| formula | space group | system | measured | theory | result |
|---|---|---|---|---|---|
| Sc2Au4Al3 | Cmce, No. 64 | - | - | r2SCAN | Au–Al nearest-neighbor distance 2.52 Å; Sc–Au nearest-neighbor distance 2.97 Å |
| HfSn2S4Se2 | P-3m1, No. 164 | - | - | rev-vdW-DF2 | E_f -0.84 eV/atom |
| Ag2InAlSe4 | I-4, No. 82 | - | - | HSE06 with spin–orbit coupling | Seebeck coefficient at zero doping and T = 900 K -679 μV/K |
| Ca2Pt2In3 | C2/m, No. 12 | - | - | r2SCAN | elastic constant C46 -0.1 GPa |
| Sc2Co | I4/mcm | - | formation enthalpy -80.09 kJ/mol (powder, direct synthesis calorimetry) | vdW-DF2 | E_f -0.33 eV/atom |
| MnGa2O4 | I-4 | - | MnGa2O4 (spinel, Fd-3m): ordered moment 3.6 μB (for Mn, Mn2+ on tetrahedral A sites, neutron diffraction) | r2SCAN+U | largest sphere-integrated spin magnetic moment 4.11 μ_B |
| ZnInAlTeSe3 | P1, No. 1 | - | - | r2SCAN+rVV10 | constant-volume specific heat (Cv, 298 K) 0.287 J/(g K) |
| Au2RhIn | P4/mmm, No. 123 | - | - | HSE06 | calculated E_gap 0.00 eV |
| CsBiGeS4 | P21/c, No. 14 | - | CsBiGeS4 (monoclinic): density 4.482 g/cm³ (153 K, calculated from X-ray cell) | r2SCAN+rVV10 | E_above_hull 0.0 meV/atom; cohesive energy of the solid 3.61 eV/atom; crystallographic density Dx 4.55 g/cm3; DFT+SOC formation energy -0.745 eV/atom |
| InSb2S4Cl | C2/m, No. 12 | free holes | - | r2SCAN with spin–orbit coupling | Seebeck coefficient (1e+18 cm⁻³ doping, 300 K) 585 μV/K; Seebeck coefficient (1e+19 cm⁻³ doping, 300 K) 388 μV/K; Seebeck coefficient (1e+20 cm⁻³ doping, 300 K) 204 μV/K; Seebeck coefficient (1e+21 cm⁻³ doping, 300 K) 75 μV/K |
| NbAl8 | I4/mmm, No. 139 | - | - | PBEsol | density of states within about 0.2 eV of the Fermi energy 0.590 states/eV per atom |
| Ba2MnSe3 | Cmcm | - | - | r2SCAN+rVV10 | E_above_hull 79 meV/atom; cohesive energy of the solid 4.53 eV/atom; crystallographic density Dx 4.87 g/cm3 |